First-principles data

Compound; Symmetry; System; Functional; Remark; Result; experiment
SrCeGa4; P6/mmm; -; r2SCAN; the magnetic order is undecided; "largest site-resolved magnetic moment 0.96 Bohr magnetons; spontaneous magnetization 0.00 T; absolute value of the spin polarization at EF 0.0 %; energy advantage of parallel spin alignment over the best alternative arrangement -3 meV per magnetic atom"; -
Tl2HgZnF6; R-3, No. 148; gap: HSE06, wavelength: 589, thickness: 500; r2SCAN with independent particles and HSE06's gap, at 589 nm; -; "sub-direct-gap refractive index n(589 nm) 1.86; optical birefringence at λ = 589 nm (provided ħω is below the direct bandgap) 0.003"; -
SrCd2As2; P-3m1, No. 164; -; HSE06; -; calculated Eg (direct) 0.87 eV; -
3R-copper(I) gallium oxide; -; -; PET-OMAD-S (machine-learned potential); -; "lowest optical phonon frequency at Γ (imaginary shown as negative) 121.2 cm^-1; direction-averaged lattice contribution to the thermal conductivity at 300 K 16.09 W/mK; lattice contribution to the thermal conductivity normal to the c axis at 300 K 13.02 W/mK; lattice thermal conductivity in the c direction at 300 K 22.23 W/mK; direction-averaged lattice contribution to the thermal conductivity at 300 K with every element isotopically pure 16.30 W/mK"; -
Zr2V3Al; P63/mmc, No. 194; -; r2SCAN; -; "ρ_calc 5.74 g/cc; E_coh 4.98 eV/atom; D(EF) 1.004 per eV per atom"; -
Pd2TeO6; P312, No. 149; -; HSE06; -; "calculated Eg (direct) 2.46 eV; ρ_calc 6.86 g/cc"; -
Rb (elemental rubidium); Im-3m, No. 229; ε_biax = +0.8% in the (111) plane; PBE; -; calculated band gap 0.00 eV; unstrained Rb (Im-3m): band gap = 0 eV (a metal, no gap)
NbWSe2S2; P3m1; 2 + 2 superlattice; PW91; doubtful; density of states N(E) averaged over approximately EF ± 0.4 eV 0.380 states/eV per atom; -
Rb2BiSbTe4; R-3m, No. 166; -; r2SCAN+rVV10; without LO-TO splitting; highest Γ-point phonon frequency 157 cm^-1; -
Sr2FeMoO6; Fm-3m; -; r2SCAN; -; formation energy -2.59 eV/atom; -
CoNiCu; P3m1; (11-20) surface, 6.2 Å film; PET-OMat-S (machine-learned potential); -; surface energy 2.18 J m⁻²; -
Mg2Ti2NbN5; I41/a; no spin; r2SCAN; -; volume 9.9 Å³ per atom; -
YIn2; Imma, No. 74; -; r2SCAN; -; "shear elastic modulus 30 GPa; modulus of elasticity 78 GPa"; -
diamond cubic Si; Fd-3m; at 4.5 GPa; PBEsol; -; volume 19.2 Å³ per atom; Si (Fd-3m) at ambient pressure: volume = 20.02 Å³/atom (diffraction)
SmSnGe; Cmcm; -; a learned potential, at 300 K with vibrations, on a structure that the potential relaxed and DFT didn't; -; MLIP atomic volume at 300 K with phonon contributions 24.47 Å³ per atom; -
Pb2CdTeO6; R-3, No. 148; -; r2SCAN; without LO-TO splitting; highest Γ-point phonon frequency 701 cm^-1; -